Calculated properties

[DFT-LDA] MgPb3S2Se2 (Pmm2), neutral Se vacancy (site 1 of 2), 32-atom cell: calculated largest spacing between adjacent energy levels near the Fermi level = 0.233 eV, calculated E_LUMO − E_HOMO = 0.233 eV
[r2SCAN meta-GGA] ordered LiTaSe1.5S0.5 (P3m1), phosphorus at the selenium position (site 3 of 3), sublattice concentration 1/12: calculated largest spacing between adjacent energy levels near the Fermi level = 0.725 eV, calculated E_LUMO − E_HOMO = 0.000 eV
[HSE06 hybrid DFT] InVO4-I, germanium at the vanadium position (site 1 of 2), sublattice concentration 1/4: calculated largest spacing between adjacent energy levels near the Fermi level = 3.161 eV, calculated E_LUMO − E_HOMO = 1.516 eV, net spin magnetic moment per cell = 1 Bohr magnetons, largest atomic spin magnetic moment = 0.433 Bohr magnetons
[HSEsol] SrTlSCl (R3m), neutral vacant sulfur site, simulation box of 28 atoms: calculated largest spacing between adjacent energy levels near the Fermi level = 1.993 eV, calculated E_LUMO − E_HOMO = 1.272 eV
[HSE06+D3(BJ)] WSSe (P-6m2): calculated largest spacing between adjacent energy levels near the Fermi level = 1.154 eV, calculated E_LUMO − E_HOMO = 1.154 eV [lab value: WSSe (P3m1): optical gap 1.84 eV (film, 1 layer, photoluminescence band centre)]
[HSE06 hybrid DFT] Fe2P2O7 (P21/c), neutral Cu interstitial, 44-atom cell (remark: doubtful): calculated largest spacing between adjacent energy levels near the Fermi level = 1.645 eV
[HSE06 hybrid DFT] α-cristobalite SiO2, iron at the silicon position, dopant: Fe, 6.25%: calculated largest spacing between adjacent energy levels near the Fermi level = 2.263 eV, calculated E_LUMO − E_HOMO = 2.241 eV, net spin magnetic moment per cell = 4 Bohr magnetons, largest atomic spin magnetic moment = 3.246 Bohr magnetons [lab value: undoped SiO2 (phase not stated): band gap 9.0 eV (indirect)]
[HSE06 hybrid DFT] ZrRhAs (F-43m), neutral arsenic on the rhodium site, simulation box of 24 atoms: calculated largest spacing between adjacent energy levels near the Fermi level = 0.654 eV, calculated E_LUMO − E_HOMO = 0.654 eV
[HSE06 hybrid DFT] ordered K0.5Li0.5CuCl2 (I222): calculated largest spacing between adjacent energy levels near the Fermi level = 3.706 eV, calculated E_LUMO − E_HOMO = 3.706 eV
[HSE06 hybrid DFT] K3CuC4N4 (R3c), neutral interstitial lithium, simulation box of 24 atoms: calculated largest spacing between adjacent energy levels near the Fermi level = 3.608 eV, calculated E_LUMO − E_HOMO = 0.805 eV, net spin magnetic moment per cell = 1 Bohr magnetons, largest atomic spin magnetic moment = 0.047 Bohr magnetons
[rVV10] Pt3SnSeS7 (P1), chlorine at the sulfur position (site 2 of 7), sublattice concentration 1/28: calculated largest spacing between adjacent energy levels near the Fermi level = 0.453 eV, calculated E_LUMO − E_HOMO = 0.000 eV
[SOGGA] chalcopyrite ZnSiAs2, tellurium at the arsenic position, sublattice concentration 1/16: calculated largest spacing between adjacent energy levels near the Fermi level = 0.780 eV, calculated E_LUMO − E_HOMO = 0.000 eV [lab value: undoped ZnSiAs2 (chalcopyrite, I-42d): band gap 1.7 eV (300 K, direct)]